Simulation summary

TaNbPdTe6 [Cm] by rev-vdW-DF2 (remark: doubtful: it includes the strain energy of another functional's geometry) → ΔH_f -0.30 eV per atom
Cs3OsH7 [Fmm2] by DFT (r2SCAN) → distance to the convex hull 0.0 meV atom⁻¹, cohesive energy 2.74 eV per atom, density 5.06 g cm⁻³, formation energy with SOC -0.325 eV per atom
Y3Mg3Ir2Pd [P-62m] by DFT (r2SCAN) → ħω_p 3.10 eV, rms Fermi velocity ⟨v_F²⟩^(1/2) 3.43 ×10⁵ m/s, λ × ρ_0 20.1 ×10⁻¹⁶ Ω m², smallest principal plasma frequency 2.80 eV, largest intraband plasma frequency 3.62 eV, ρλ product along the best axis 13.8 ×10⁻¹⁶ Ω m²
NiCu2Zn [P4/mmm] by DFT (r2SCAN) → theoretical band gap E_g 0.00 eV
defect chalcopyrite mercury gallium selenide [I-4], geometry optimized at the r²SCAN+rVV10 level by r²SCAN+rVV10 with independent particles and HSE06's gap, where absorption reaches 1 per μm → theoretical E_g,opt 1.94 eV [observed: band gap = 1.8 eV (powder, 295 K, diffuse reflectance)]
KAgHfTe2Se [P21/m], barium dopant on a potassium site, growth conditions giving the lowest defect formation energy by r²SCAN+rVV10 with HSE06 band edges → E_form (E_F at midgap) 0.46 eV
YNi5As2 [Immm] by DFT (r2SCAN) → NN Ni–As separation 2.26 Å, NN Y–As separation 2.93 Å
Sr3BN3 [P63/m] by hybrid DFT (HSE06) → ΔH_f -0.81 eV per atom
Cs2SnSe3 [C2/m] by r²SCAN+rVV10 → bulk modulus K 15 GPa
Al3Ga2N4As [R3m] by DFT (r2SCAN) → density 4.374 g cm⁻³, ⟨d_NN⟩ 1.962 Å, length of lattice vector a 3.076 Å, cell parameter along the c axis 48.85 Å, average Al-site bond length (first coordination sphere) 1.886 Å
CoPd4Zn [P4/mmm] by SCAN+rVV10 → net spin moment 0.46 μB/atom
LiAl(N3)N [Pmn21] by r²SCAN+rVV10 → ΔH_f -0.61 eV per atom
lanthanum-oxygen glass (40 at.% La and 60 at.% O), manganese dopant on a lanthanum site, mean of the individual site values by hybrid DFT (HSE06) (remark: this method missed its lab check; a learned potential made the glass) → vertical (Franck–Condon) -1 → 0 transition level above the VBM 0.81 eV, vertical charge transition level below the CBM, charge -1 to 0 3.95 eV
Fe2SnBr8 [C2/m] by r²SCAN+U+rVV10 → mean Fe spin magnetic moment including the spin polarization it induces 5 μ_B
Ca10Sb4O3 [I4/mmm] by DFT (r2SCAN) → average interband dielectric loss factor ε″ over the 800–2500 nm band 9.3
TiMnSi2 [Pbam], (110) surface, ending in 2 Si over 2 Ti by DFT (r2SCAN) → mean of the two principal surface stresses (tension positive) 1.5 N/m
TiV3O8 [Cc] by r²SCAN+U and HSE06 → strongest infrared line wavenumber 515 cm^-1, integrated intensity of the strongest infrared absorption band 4377 km/mol, IR intensity summed over all modes 19074 km/mol, highest longitudinal-optic (LO) polar mode frequency 984 cm^-1
TiRe3Pd10Cu2 [Pmmm] by BEEF-vdW → electronic DOS in a window of about ±0.4 eV centered on the Fermi energy 1.027 states/eV per atom, spin polarisation of the electronic states near the Fermi level 2.44 %, max. atomic spin moment m_s 2.278 μ_B
Ag2GaBS4 [I-4], gallium vacancy by r²SCAN with HSE06 band edges → no. of unpaired electrons for defect charge +1 0.00, no. of unpaired electrons for defect charge 0 1, no. of unpaired electrons for defect charge -1 0.00, no. of unpaired electrons for defect charge -3 0.00
Y3IrAl3SnGe [P-6] by DFT (r2SCAN) → volume per atom 20.7 Å3/atom
BaRh2Ga5 [Immm] by DFT (r2SCAN) → g(E_F) 0.42 per eV per atom
WN [Pnma] by DFT (r2SCAN) → CIELAB lightness 80, CIE a* 2, CIE b* 6, CIE 1976 a,b chroma 6
BaLaCuS3 [Pnma] by DFT (r2SCAN) → ΔH_f -2.00 eV per atom
GaPO3S [P1], hole transport by HSE06+SOC → maximum power factor divided by relaxation time at 300 K 9.8 ×10¹⁰ W/(m K² s), maximum power factor divided by relaxation time at 600 K 12 ×10¹⁰ W/(m K² s), maximum power factor divided by relaxation time at 900 K 11 ×10¹⁰ W/(m K² s)
Fm-3m TiN (100) on R-3m RbTbS2 (10-14) by r²SCAN+rVV10 (remark: this method failed a lab check: work of separation) → work of interfacial separation 0.736 J m-2
TaMn2Ga5 [I4/mmm] by DFT (r2SCAN) → DOS at the Fermi level (SOC included) 0.40 per eV per atom
Sr2AgP [R-3m] by rMS-RPBEl → ΔH_f -0.67 eV per atom
MnPd2Te3 [P21/m] by r²SCAN+rVV10 → occupation n_3d per Mn atom 5.5, occupied Mn 3d band center relative to the Fermi level -3.26 eV, occupation n_4d per Pd atom 9.3, occupied Pd 4d band center relative to the Fermi level -3.36 eV, occupation n_5s per Te atom 1.9, occupied Te 5s band center relative to the Fermi level -11.53 eV
BaPt2ZnGa [I-4m2] by DFT (r2SCAN) → unscreened free-carrier plasma energy ħω_p 5.11 eV, smallest eigenvalue of the unscreened plasma frequency tensor 4.50 eV, lowest-energy plasmon 11.75 eV, −ε_1/ε_2 at 633 nm 0.40, solar energy absorption of an opaque layer 40 %, visible light transmittance of a 10 nm film 34 %
Ru2Ir2BeSi2 [Pnma] by DFT (PBEsol) → volume per atom 12.2 Å3/atom
NiCu [P-6m2] by DFT (r2SCAN) → d(log moment)/d(log volume) 2.66, bulk modulus 191 GPa
monoclinic Cu2SiS3 [Cc], holes by r²SCAN+SOC (remark: The undoped crystal's own electrons and holes change the coefficient by 10 μV/K or more up to 10¹⁹ per cm³ at 900 K, and the second set's often at heavier doping and lower temperature too. Those values hang on the gap, and on giving electrons and holes the same relaxation time. r2SCAN usually makes a gap too narrow. HSE06 gives these bands a gap of 1.75 eV) → maximum power factor divided by relaxation time at 300 K with a Seebeck coefficient magnitude of at least 100 μV/K 4.9 ×10¹⁰ W/(m K² s)